Within r2SCAN+U, FeMnO12P3Ti (R3c, #161) is found to have a bulk modulus of 142 GPa.
the Au-Ga compound Au2Ga3 (P-3m1, #164) was studied in DFT (r2SCAN), where its absorption of a small sphere in water (400 to 700 nm) equals 8.8 μm²/μm³ and its absorption of a small sphere in water (700 to 1350 nm) equals 1.9 μm²/μm³.
the Zr-Ru compound Zr3Ru (Immm, #71) was studied in DFT (r2SCAN), where its reflectance (450 nm) equals 54 %, its reflectance (550 nm) equals 57 %, its reflectance (633 nm) equals 59 % and its reflectance (650 nm) equals 59 %.
Within revTPSS, CsH2K4RbTe2 (I4/mmm, #139) is found to have a formation energy of -0.74 eV per atom.
Within DFT (r2SCAN), the potassium cadmium oxide K2CdO2 (Pbcn, #60) is found to have a vibrational free energy (50 K) of 37 meV/atom, a vibrational free energy (100 K) of 33 meV/atom, a vibrational free energy (200 K) of 15 meV/atom, a vibrational free energy (298 K) of -14 meV/atom, a vibrational free energy (600 K) of -143 meV/atom and a vibrational free energy (1000 K) of -372 meV/atom.
A (331)-oriented surface of cubic F2Pb (top layer F, then Pb) was studied in DFT (r2SCAN), where its calculated gap at face equals 4.93 eV.
Within DFT (r2SCAN), the Zr-Ir-Au compound ZrIr2Au (P4/mmm, #123) (uniaxial strain ∥ [001]: +1%) is found to have a density of states within about 0.2 eV of the Fermi level of 0.750 states/eV per atom, a mean Fermi velocity of 3.379 10⁵ m/s, an energy relative to the unstrained cell of 1.286 meV/atom and a uniaxial stress, positive in tension of 2.325 GPa.
A (321)-oriented surface of W-Tc compound W4Tc (I4/m, #87) was studied in DFT (r2SCAN), where its surface energy equals 3.57 J/m².
Within DFT (r2SCAN), a neutral Ga vacancy in Ce-Ni-Ga compound CeNiGa (P-62m, #189) (periodic cell with 27 atoms) (remark: doubtful) is found to have a density of states within about 0.4 eV of the Fermi level of 1.875 states/eV per atom.
Within r2SCAN+U, the manganese tantalum oxide Mn2Ta2O7 (C2/m, #12) (evaluated at temperature T = 300 K) is found to have a lattice thermal conductivity within one 100 nm grain (a) of 2.2 W/(m K), a lattice thermal conductivity within one 100 nm grain (b) of 1.6 W/(m K) and a lattice thermal conductivity within one 100 nm grain (c) of 1.6 W/(m K).
Within r2SCAN+rVV10, the tin oxide SnO (I4/m, #87) is found to have a mean Bader charge (Sn) of 1.33 e and a mean Bader charge (O) of -1.33 e.
the rubidium lutetium cobalt oxide RbLuCoO3 (Cmcm, #63) was studied in r2SCAN+U, where its electron density of states mass equals 5.3 m_e, its effective density of conduction states at 300 K equals 3.1e+20 per cm³, its distance to the next conduction band of its spin equals 0.19 eV, its hole mass equals 2.5 m_e, its hole density of states mass equals 4.1 m_e and its effective density of valence states at 300 K equals 2.1e+20 per cm³.
A (10-14)-oriented surface of Fe-Co compound Fe6Co (R-3m, #166) was studied in DFT (r2SCAN), where its surface energy equals 2.72 J/m².
the cubic ZrO2(110)/CuCrO2(1-102) interface was studied in r2SCAN+rVV10, where its work of separation equals 1.46 J/m², its shortest distance across equals 1.89 Å and its interface dipole equals -1.34 eV.
Within DFT (r2SCAN), the strontium tungsten oxide SrWO4 (P4/nbm, #125) is found to have a bulk modulus of 72 GPa. In the lab, SrWO4 (scheelite, I41/a) shows a bulk modulus of 63 GPa (powder, ADXRD in diamond-anvil cell).
the Ti-Zn-In compound Ti2ZnIn (P4/mmm, #123) was studied in r2SCAN+rVV10, where its density of states within about 0.2 eV of the Fermi level equals 0.914 states/eV per atom and its mean Fermi velocity equals 3.302 10⁵ m/s.